DFT results

| formula | space group | case | experiment | method | remark | result |
|---|---|---|---|---|---|---|
| CrWO4 | Cmmm | - | - | r2SCAN+U | - | vib. entropy (50 K) 3.6 J/(mol K); vib. entropy (100 K) 18.0 J/(mol K); vib. entropy (200 K) 57.6 J/(mol K); vib. entropy (298 K) 95.4 J/(mol K); vib. entropy (600 K) 182.4 J/(mol K); vib. entropy (1000 K) 254.4 J/(mol K) |
| TlRhFeHf | F-43m | - | - | PBEsol+DMFT | - | electronic specific heat coefficient C_el/T 3.256 mJ/(mol K²) |
| Zn2Cu4Zr3 | P-3m1 | - | - | r2SCAN | - | E_above_hull 84 meV per atom; atomisation energy per atom 4.12 eV per atom; Fermi-level density of states 0.44 per eV per atom; Sommerfeld constant without mass enhancement 9.36 mJ/(mol K²); density 7.74 g cm⁻³ |
| GaPdSr | P6_3/mmc | - | - | r2SCAN | - | E_above_hull 35 meV per atom; atomisation energy per atom 3.60 eV per atom; Fermi-level density of states 0.61 per eV per atom; Sommerfeld constant without mass enhancement 4.32 mJ/(mol K²); density 5.95 g cm⁻³ |
| Rh8Ru | - | film with its surfaces parallel to the (100) planes, film thickness ~8 Å, {110}-oriented with respect to the parent cubic axes | - | PBEsol+DMFT | - | electronic specific heat coefficient C_el/T 35.289 mJ/(mol K²) |
| CuCo6 | C2/m | - | - | PBEsol+DMFT | - | electronic specific heat coefficient C_el/T 88.41 mJ/(mol K²) |
| YPd4CuAl2 | R-3m | - | - | r2SCAN | - | E_above_hull 97 meV per atom; atomisation energy per atom 4.69 eV per atom; Fermi-level density of states 0.49 per eV per atom; Sommerfeld constant without mass enhancement 9.28 mJ/(mol K²); density 8.07 g cm⁻³ |
| Mg3CdRh2 | Cmmm | - | - | PBEsol+DMFT | - | electronic specific heat coefficient C_el/T 7.386 mJ/(mol K²) |
| AlYCO | P6_3mc | - | - | r2SCAN | - | vib. entropy (50 K) 2.8 J/(mol K); vib. entropy (100 K) 13.2 J/(mol K); vib. entropy (200 K) 41.2 J/(mol K); vib. entropy (298 K) 67.6 J/(mol K); vib. entropy (600 K) 126.8 J/(mol K); vib. entropy (1000 K) 175.2 J/(mol K) |
| rhombohedral AlBiO3 | R3c | - | - | r2SCAN | - | inverse compressibility at 0 K 126 GPa; inverse compressibility at room temperature 122 GPa; isobaric heat capacity at room temperature 96.0 J/(mol K); specific heat capacity at room temperature 0.339 J g⁻¹ K⁻¹ |
| AlCuPdCa | R3m | - | - | r2SCAN | - | E_above_hull 53 meV per atom; atomisation energy per atom 3.95 eV per atom; Fermi-level density of states 0.48 per eV per atom; Sommerfeld constant without mass enhancement 4.56 mJ/(mol K²); density 4.93 g cm⁻³ |
| TbIrGe | Pnma | - | - | r2SCAN | 4f levels left out | E_above_hull 0.0 meV per atom; Fermi-level density of states 0.34 per eV per atom; Sommerfeld constant without mass enhancement 2.37 mJ/(mol K²); density 12.52 g cm⁻³; formation energy E_f calculated with spin–orbit coupling (SOC) -1.022 eV per atom |
| (100)-oriented CoZrSi surface | P4/nmm | slab thickness = 5.6 Å | - | PBEsol+DMFT | - | electronic specific heat coefficient C_el/T 5.703 mJ/(mol K²) |
| Al2B4N5P | R3 | - | - | PBEsol | - | minimum optical phonon frequency ω_min at the Γ point (imaginary modes negative) 236.2 1/cm; direction-averaged optical dielectric constant 5.803; isotropically averaged linear thermal expansion coefficient (TEC) at room temperature 3.148 ×10⁻⁶ K⁻¹; Grüneisen parameter at room temperature 0.768; C_p(300 K) 159.6 J/(mol K); standard entropy at 298.15 K 97.67 J/(mol K) |
| HgCu2SiTe2Se2 | Fmm2 | - | - | r2SCAN+rVV10 | - | vib. entropy (50 K) 61.6 J/(mol K); vib. entropy (100 K) 138.4 J/(mol K); vib. entropy (200 K) 250.4 J/(mol K); vib. entropy (298 K) 323.2 J/(mol K); vib. entropy (600 K) 458.4 J/(mol K); vib. entropy (1000 K) 559.2 J/(mol K) |
| Zn2Pt2Y | I4/mmm | - | - | r2SCAN | - | E_above_hull 18 meV per atom; atomisation energy per atom 4.57 eV per atom; Fermi-level density of states 0.40 per eV per atom; Sommerfeld constant without mass enhancement 4.75 mJ/(mol K²); density 11.22 g cm⁻³; formation energy E_f calculated with spin–orbit coupling (SOC) -0.863 eV per atom |
| PtCo | Pmma | - | PtCo (P4/mmm): density = 15.7 g/cm³ (permanent-magnet alloy, 76.7 wt% Pt), formation enthalpy = -25 kJ/mol (thermochemical compilation) | r2SCAN | - | E_above_hull 4 meV per atom; atomisation energy per atom 5.34 eV per atom; Fermi-level density of states 0.66 per eV per atom; Sommerfeld constant without mass enhancement 3.14 mJ/(mol K²); density 15.79 g cm⁻³; formation energy E_f calculated with spin–orbit coupling (SOC) -0.123 eV per atom |
| YHfRh | C2/m | - | - | r2SCAN | - | E_above_hull 49 meV per atom; atomisation energy per atom 5.93 eV per atom; Fermi-level density of states 0.62 per eV per atom; Sommerfeld constant without mass enhancement 4.41 mJ/(mol K²); density 9.17 g cm⁻³; formation energy E_f calculated with spin–orbit coupling (SOC) -0.626 eV per atom |
| terbium trihydride (TbH3) | Fm-3m | - | TbH3 (hexagonal, P-3c1): density = 6.81 g/cm³ | r2SCAN | - | E_above_hull 75 meV per atom; Fermi-level density of states 0.06 per eV per atom; Sommerfeld constant without mass enhancement 0.56 mJ/(mol K²); density 7.75 g cm⁻³ |
| Sn3SiO8 | Immm | element: Si | - | r2SCAN, harmonic, at constant volume | - | molar heat capacity at constant volume at 298 K (harmonic, r²SCAN) 211 J/(mol K) |
| Al5Ti | C2/m | - | - | PBEsol+DMFT | - | electronic specific heat coefficient C_el/T 11.922 mJ/(mol K²) |
| melt-quenched amorphous In15Sb5Se80 | - | - | - | r2SCAN+rVV10 | a learned potential made the glass | phonon entropy S_ph (T = 300 K) 5.27 k_B per atom; ZPE 23.4 meV per atom |
| VRu2Si | Fm-3m | at 10 GPa | - | PBEsol+DMFT | not the ground state | electronic specific heat coefficient C_el/T 13.600 mJ/(mol K²) |
| Sr3Pt3Al | Cmcm | - | - | r2SCAN | - | E_above_hull 29 meV per atom; atomisation energy per atom 4.64 eV per atom; Fermi-level density of states 0.43 per eV per atom; Sommerfeld constant without mass enhancement 7.14 mJ/(mol K²); density 8.37 g cm⁻³; formation energy E_f calculated with spin–orbit coupling (SOC) -0.888 eV per atom |